Simulation summary

crystal	space group	case	functional	remark	result	expt.
dolomite (CaMgC$_{2}$O$_{6}$)	-	-	PBEsol	-	volume 10.6 Å³ per atom	volume 10.67 Å³/atom (297 K, diffraction)
Cs$_{4}$UO$_{5}$	#79	-	r2SCAN+rVV10	-	magnetic moment 0.00 μB per atom	-
Re$_{3}$C	#194	-	a learned potential, quasi-harmonic to first order, on a structure that the potential relaxed and DFT didn't	-	mean linear thermal expansion at 300 K by a learned potential 5.6 10⁻⁶/K; mean linear thermal expansion from 300 to 1000 K by a learned potential 6.1 10⁻⁶/K; mean Grüneisen parameter at 300 K by a learned potential 2.25; thermal pressure coefficient at 300 K by a learned potential 6.41 MPa/K; thermal expansion along a at 300 K by a learned potential 5.6 10⁻⁶/K; thermal expansion along b at 300 K by a learned potential 5.6 10⁻⁶/K	-
Sr6Si2NH	P4/m	-	r2SCAN	-	electron effective mass 0.54 electron masses	-
ordered CdS$_{0.5}$Se$_{0.5}$	#115	-	PET-OMat-S (machine-learned potential)	-	lowest optical phonon at the zone centre (negative if imaginary) 48.63 cm⁻¹	-
Ca2SiP4	I-42d	-	r2SCAN	-	volume 22.3 Å³ per atom	-
CsRb2Tl2Br5	Immm	-	r2SCAN+rVV10	-	formation energy -1.55 eV per atom	-
LuThB4	P6/mmm	-	PBEsol	-	formation energy -0.62 eV per atom	-
SnCuO$_{2}$	#99	free-standing 2D crystal, 3 ML	PBE+D3(BJ)	doubtful	cleavage energy 0.43 J/m²	-
PtCdBi	F-43m	-	PBEsol	-	ratio of the highest to the lowest resistivity by direction 1.00; phonon-limited resistivity at 300 K along the best direction 11.97 μΩ cm; resistivity at 300 K of a square wire 8 nm wide 25.1 μΩ cm	-
Cu$_{2}$AuNbSe$_{4}$	#111	-	r2SCAN	-	magnetic moment 0.00 μB per atom	-
Ac$_{2}$CoMnO$_{6}$	#12	double counting: following, kelvin: 600	PBEsol+DMFT at 600 K, paramagnetic	-	paramagnet's gap by DMFT 2.2 eV; paramagnet's largest lasting local moment along one axis by DMFT 3.0 μB; largest instantaneous local moment along one axis by DMFT 3.17 μB	-
LiScF$_{4}$	#13	-	r2SCAN	-	bulk modulus 51 GPa	-
MgGeS3	R-3	-	HSE06@PBE	-	calculated band gap 1.71 eV	-
cubic NaZnF$_{3}$	-	-	PBE	-	lowest optical phonon at the zone centre (negative if imaginary) -86.38 cm⁻¹; mean electronic relative permittivity 2.250; long-wavelength refractive index (mean over directions) 1.500; birefringence (extraordinary less ordinary index) 0.000	NaZnF3 (Pnma): refractive index 1.44 (powder, at 589 nm, grain immersion in white light)
KPdS$_{2}$	#10	-	r2SCAN+rVV10	-	magnetic moment 0.00 μB per atom	-